Computed values

Compound	Symmetry	System	Functional	Remark	Result	measured
Ba2CoWO6	Fm-3m	-	PBE0	-	calculated direct band gap 4.31 eV	-
Ir₄SrGe₆	I4̄2m, No. 121	-	DFT (r2SCAN)	-	ħω_p (intraband, unscreened) 2.98 eV; smallest principal Drude plasma energy ħω_p 1.15 eV; energy of the lowest plasmon mode 18.44 eV; percentage of solar radiation absorbed by an opaque slab 56 %; T_lum (film thickness 10 nm) 24 %; bandwidth of hyperbolic dispersion 0.10 eV	-
C₁₄H₁₄Zr	Cc, No. 9	-	r2SCAN+rVV10	-	average electron effective mass 2.80 m0	-
LiAuF₆	R3̄, No. 148	-	r2SCAN+SOC	-	atomic volume 12.1 A^3/atom	-
LiZn(CO₃)(OH)	Pmn2₁, No. 31	-	DFT (r2SCAN)	-	Li-site V_zz -0.049 ×10²¹ V/m²; asymmetry parameter of the electric field gradient at Li 0.78; abs(C_Q) for Li 0.047 MHz; highest Li NQR frequency 0.026 MHz; Zn-site V_zz 3.19 ×10²¹ V/m²; asymmetry parameter of the electric field gradient at Zn 0.49	-
Pb3Ge5	Amm2	+2.25% biaxial strain in the (010) plane	DFT (r2SCAN)	-	min. optical phonon freq. at Γ (imag. as negative) 26.63 1/cm	-
BaSr3Mg8	R3m	-	DFT (r2SCAN)	-	real part of the relative permittivity at 633 nm -12; dielectric loss factor ε″ at 633 nm wavelength 6.8	-
NbHfS₄	P2/m, No. 10	-	r2SCAN+rVV10	-	maximum ρλ over the transport axes 116 ×10⁻¹⁶ Ω m²	-
Ru₃Ti₂Hf	P4/mmm, No. 123	-	DFT (r2SCAN)	metallic, and in good metals electrons carry most of the heat	B/G 1.99; longitudinal sound velocity v_L 5.93 km s⁻¹; sound velocity v_T (shear mode) 3.25 km s⁻¹; mean sound speed 3.63 km s⁻¹; Debye temperature 436 K; minimum lattice contribution to the thermal conductivity 1.1 W/m-K	-
NiRh₀.₅Mn₀.₅F₆	R3̄, No. 148	randomly substituted solid solution	r2SCAN+U	-	mean magnitude of m_s(Ni) inside atomic spheres 1.75 μB; mean magnitude of m_s(Mn) inside atomic spheres 2.57 μB; mean magnitude of m_s(Rh) inside atomic spheres 0.59 μB; mean magnitude of m_s(F) inside atomic spheres 0.05 μB	-
damiaoite (In₂Pt)	-	-	DFT-LDA	-	atomic volume 21.1 A^3/atom	volume 21.48 Å³/atom (diffraction)
Zn₂Hg₃Te₅	I4̄m2, No. 119	+1.2% uniaxial strain along [001]	BEEF-vdW	-	E_strain 0.371 meV atom⁻¹; stress along the uniaxial loading direction (positive for tension) 0.295 GPa	-
PdSc₂Si	P2₁/m, No. 11	-	DFT (r2SCAN)	-	shear modulus μ 52.8 GPa; modulus of elasticity 135 GPa; Poisson ratio (ν) 0.28; D_calc 4.95 g/cm³; B 101 GPa; Ranganathan–Ostoja-Starzewski anisotropy index 0.63	-
Zr2Al4C5	R-3m	-	HSE06 + spin-orbit coupling	-	intrinsic σ/τ at room temperature 83 ×10¹⁸ per Ω m s; intrinsic σ/τ at 600 K 84 ×10¹⁸ per Ω m s; intrinsic σ/τ at 900 K 87 ×10¹⁸ per Ω m s	-
Cu3Cr8GeS16	R3m	-	DFT (r2SCAN)	metallic, and in good metals electrons carry most of the heat	B/G 2.39; longitudinal sound velocity v_L 6.02 km s⁻¹; sound velocity v_T (shear mode) 3.12 km s⁻¹; mean sound speed 3.49 km s⁻¹; Debye temperature 402 K; minimum lattice contribution to the thermal conductivity 1.0 W/m-K	-
orthorhombic Ag2SO4	Fddd	-	DFT (r2SCAN)	-	stiffness matrix element C11 79.4 GPa; stiffness matrix element C12 55.0 GPa; stiffness matrix element C13 65.9 GPa; stiffness matrix element C22 70.3 GPa; stiffness matrix element C23 69.8 GPa; stiffness matrix element C33 129 GPa	-